Calculated properties

At the r²SCAN level, Rh2IrAu [P4/mmm, tetragonal] shows an E_hull of 72 meV atom⁻¹, a cohesive energy of 5.30 eV atom⁻¹, a Fermi-level density of states of 0.84 per eV per atom, a γ_band of 7.92 mJ/(mol K²), a density of 16.72 g/cm3 and an energy of formation including the spin-orbit interaction of 0.033 eV atom⁻¹.
At the r2SCAN+U level, Sr6YFe(BO3)6 [R-3] shows a S_vib(50 K) of 38 J/(mol K), a S_vib(100 K) of 160 J/(mol K), a S_vib(200 K) of 403 J/(mol K), a S_vib(298 K) of 598 J/(mol K), a S_vib(600 K) of 1034 J/(mol K) and a S_vib(1000 K) of 1405 J/(mol K).
According to r²SCAN, ScTaP [Pnma, orthorhombic] has a S_vib(50 K) of 3.9 J/(mol K), a S_vib(100 K) of 18.9 J/(mol K), a S_vib(200 K) of 52.2 J/(mol K), a S_vib(298 K) of 77.4 J/(mol K), a S_vib(600 K) of 126.6 J/(mol K) and a S_vib(1000 K) of 164.4 J/(mol K).
At the r2SCAN, harmonic level, SrNiF6 [R-3, rhombohedral] shows a ratio of the frequencies just above and just below the lowest phonon gap in r2SCAN (1 for a gapless spectrum) of 1.08, an E_ZPE (r2SCAN) of 58.5 meV atom⁻¹ and a vib. entropy (298 K, r2SCAN) of 183.2 J/(mol K).
According to r²SCAN, YPdPtAl [P63mc, hexagonal] has an E_hull of 12 meV atom⁻¹, a cohesive energy of 5.51 eV atom⁻¹, a Fermi-level density of states of 0.51 per eV per atom, a γ_band of 4.84 mJ/(mol K²), a density of 9.28 g/cm3 and an energy of formation including the spin-orbit interaction of -1.123 eV atom⁻¹.
According to r²SCAN, SrLaAg2 [Amm2, orthorhombic] has an E_hull of 33 meV atom⁻¹, a cohesive energy of 3.11 eV atom⁻¹, a Fermi-level density of states of 0.75 per eV per atom, a γ_band of 7.04 mJ/(mol K²) and a density of 6.15 g/cm3.
At the PBEsol+DMFT level, L12 TiPd3 [Pm-3m, cubic] (under biaxial strain of +2% in the (001) plane) shows an electronic specific heat coefficient of 4.080 mJ/(mol K²).
At the harmonic phonons in HSE06 (as a correction to r2SCAN's) level, Be3N2 [Ia-3, cubic] shows a high-to-low edge ratio of the lowest-lying vibrational band gap with the HSE06 hybrid functional (1 for a gapless spectrum) of 1.03, a HSE06 zero-point energy of 119.4 meV atom⁻¹, a HSE06 vibrational entropy S_vib at 298 K of 31.5 J/(mol K) and a harmonic vibrational specific heat C_v at T = 298 K calculated with HSE06 of 61.0 J/(mol K). Experiment gives it a standard entropy of 34.1 J/(mol K) (298 K) and a heat capacity of 64.8 J/(mol K) (powder, 298.15 K, adiabatic calorimetry).
According to PBEsol+DMFT, Mo2Ni3Pt3 [R-3m, rhombohedral] (superlattice with 1/1 periodicity) has an electronic specific heat coefficient of 44.496 mJ/(mol K²).
According to r²SCAN, HgS2O7 [P21/c, monoclinic] has a S_vib(50 K) of 38 J/(mol K), a S_vib(100 K) of 85 J/(mol K), a S_vib(200 K) of 159 J/(mol K), a S_vib(298 K) of 217 J/(mol K), a S_vib(600 K) of 350 J/(mol K) and a S_vib(1000 K) of 465 J/(mol K).
According to r2SCAN+U, TlCrP2O7 [P21/c] has a S_vib(50 K) of 26 J/(mol K), a S_vib(100 K) of 66 J/(mol K), a S_vib(200 K) of 142 J/(mol K), a S_vib(298 K) of 207 J/(mol K), a S_vib(600 K) of 354 J/(mol K) and a S_vib(1000 K) of 482 J/(mol K).
According to PBEsol+DMFT, Lu2RuNi3 [R-3m] has an electronic specific heat coefficient of 17.502 mJ/(mol K²).
At the r²SCAN level, Au [R-3m] shows a minimum optical phonon frequency ω_min at the Γ point (imaginary modes negative) of 30.03 cm-1, an average linear thermal expansion coefficient at room temperature of 18.08 10⁻⁶/K, a heat-capacity-weighted average of the mode Grüneisen parameters at room temperature of 3.539, a heat capacity at constant pressure (300 K) of 26.22 J/(mol K) and an entropy at 298.15 K of 50.49 J/(mol K). In experiments on Au (Fm-3m), the standard entropy is 47.4 J/(mol K) (298.15 K, evaluated compilation). In experiments on Au (fcc, Fm-3m), the Grüneisen parameter is 2.9 (from thermal expansion, bulk modulus and heat capacity) and the heat capacity is 25 J/(mol K). In experiments on Au (phase not stated), the linear thermal expansion coefficient is 14.2 10⁻⁶/K (mean, mostly over 0-100 C).
At the PBEsol+DMFT level, Ni4Cu [I4/m, tetragonal] shows an electronic specific heat coefficient of 92.85 mJ/(mol K²).
At the r2SCAN+rVV10 level, amorphous Ge28As41Te24Se7 (at.%) (remark: a learned potential made the glass) shows a phonon entropy S_ph (T = 300 K) of 4.93 k_B per atom and a zero-point vibrational energy (ZPVE) of 25.7 meV atom⁻¹.
At the r²SCAN level, Ta4Pd2N [Fd-3m, cubic] shows an E_hull of 40 meV atom⁻¹, a cohesive energy of 7.02 eV atom⁻¹, a Fermi-level density of states of 0.53 per eV per atom, a γ_band of 8.68 mJ/(mol K²), a density of 15.01 g/cm3 and an energy of formation including the spin-orbit interaction of -0.620 eV atom⁻¹.
At the PBEsol+DMFT level, MoBr6 [R-3] (at 8 GPa) shows an electronic specific heat coefficient of 1.701 mJ/(mol K²).
At the r2SCAN+rVV10 level, La3AuTe2 [C2/m, monoclinic] shows an E_hull of 43 meV atom⁻¹, a cohesive energy of 5.06 eV atom⁻¹, a Fermi-level density of states of 0.89 per eV per atom, a γ_band of 12.60 mJ/(mol K²), a density of 7.38 g/cm3 and an energy of formation including the spin-orbit interaction of -1.486 eV atom⁻¹.
According to r²SCAN, Sc4Ru3Ir [Im-3m, cubic] has an average linear thermal expansion coefficient at room temperature of 8.406 10⁻⁶/K, a heat-capacity-weighted average of the mode Grüneisen parameters at room temperature of 1.678, a heat capacity at constant pressure (300 K) of 191.84 J/(mol K) and an entropy at 298.15 K of 248.88 J/(mol K).
At the r²SCAN level, MgHf2Mo [P4/mmm] shows an E_hull of 51 meV atom⁻¹, a cohesive energy of 5.03 eV atom⁻¹, a Fermi-level density of states of 0.72 per eV per atom, a γ_band of 6.80 mJ/(mol K²), a density of 9.78 g/cm3 and an energy of formation including the spin-orbit interaction of -0.020 eV atom⁻¹.
According to r²SCAN, Ta2Ru5B2As [P4/mbm, tetragonal] has an E_hull of 0.0 meV atom⁻¹, a cohesive energy of 6.80 eV atom⁻¹, a Fermi-level density of states of 0.28 per eV per atom, a γ_band of 6.6 mJ/(mol K²), a density of 12.59 g/cm3 and an energy of formation including the spin-orbit interaction of -0.536 eV atom⁻¹.
According to r²SCAN, amorphous Co51Cr34B15 (at.%) (remark: a learned potential made the glass) has a phonon entropy S_ph (T = 300 K) of 3.09 k_B per atom and a zero-point vibrational energy (ZPVE) of 46.3 meV atom⁻¹.
According to r²SCAN, Zr2As [P-62m, hexagonal] has an E_hull of 46 meV atom⁻¹, a cohesive energy of 5.75 eV atom⁻¹, a Fermi-level density of states of 0.73 per eV per atom, a γ_band of 5.13 mJ/(mol K²) and a density of 7.16 g/cm3.
At the r²SCAN level, TiO(SO4)·H2O [P212121] shows a S_vib(50 K) of 13 J/(mol K), a S_vib(100 K) of 42 J/(mol K), a S_vib(200 K) of 102 J/(mol K), a S_vib(298 K) of 154 J/(mol K), a S_vib(600 K) of 276 J/(mol K) and a S_vib(1000 K) of 384 J/(mol K).
According to r²SCAN, Ba4Zn5Al [I4mm, tetragonal] has an E_hull of 98 meV atom⁻¹, a cohesive energy of 2.04 eV atom⁻¹, a Fermi-level density of states of 0.45 per eV per atom, a γ_band of 10.5 mJ/(mol K²) and a density of 4.64 g/cm3.
At the r²SCAN level, YSnSi [Cmcm, orthorhombic] shows an E_hull of 41 meV atom⁻¹, a cohesive energy of 4.62 eV atom⁻¹, a Fermi-level density of states of 0.40 per eV per atom, a γ_band of 2.82 mJ/(mol K²), a density of 5.60 g/cm3 and an energy of formation including the spin-orbit interaction of -0.603 eV atom⁻¹.
At the PBEsol+DMFT level, a Co4Pt3Ni(010) slab [Immm, orthorhombic] (slab thickness = 3.7 Å) shows an electronic specific heat coefficient of 217.44 mJ/(mol K²).
According to r²SCAN, MgAuO2 [Cmmm, orthorhombic] has a C_v(50 K) of 14.0 J/(mol K), a C_v(100 K) of 34.0 J/(mol K), a C_v(200 K) of 64.0 J/(mol K), a C_v(298 K) of 79.2 J/(mol K), a C_v(600 K) of 93.6 J/(mol K) and a C_v(1000 K) of 97.6 J/(mol K).
According to r²SCAN, Co2FeSe4 [Cm] has an E_hull of 93 meV atom⁻¹, a cohesive energy of 3.74 eV atom⁻¹, a Fermi-level density of states of 0.35 per eV per atom, a γ_band of 5.88 mJ/(mol K²) and a density of 6.67 g/cm3.
At the r²SCAN level, KAuO2 [Pmmm, orthorhombic] shows a S_vib(50 K) of 13.2 J/(mol K), a S_vib(100 K) of 37.2 J/(mol K), a S_vib(200 K) of 76.8 J/(mol K), a S_vib(298 K) of 107.2 J/(mol K), a S_vib(600 K) of 169.6 J/(mol K) and a S_vib(1000 K) of 218.8 J/(mol K).
According to r²SCAN, BaIr6Al12 [R-3m] has an E_hull of 32 meV atom⁻¹, a cohesive energy of 5.43 eV atom⁻¹, a Fermi-level density of states of 0.28 per eV per atom, a γ_band of 12.7 mJ/(mol K²), a density of 8.21 g/cm3 and an energy of formation including the spin-orbit interaction of -0.795 eV atom⁻¹.
At the harmonic phonons in HSE06 (as a correction to r2SCAN's) level, ZnHfN2 [P3m1] shows a HSE06 vibrational entropy S_vib at 298 K of 86.8 J/(mol K), a harmonic vibrational specific heat C_v at T = 298 K calculated with HSE06 of 77.2 J/(mol K), a high-to-low edge ratio of the lowest-lying vibrational band gap with the HSE06 hybrid functional (1 for a gapless spectrum) of 1.08, a highest zone-centre mode wavenumber from HSE06 neglecting LO/TO splitting of 712 cm-1, a HSE06 imaginary soft-mode frequency (most negative value, 0 if none) of 0 cm-1 and a HSE06 frequency of the softest zone-centre optic mode (negative when imaginary) of 93 cm-1.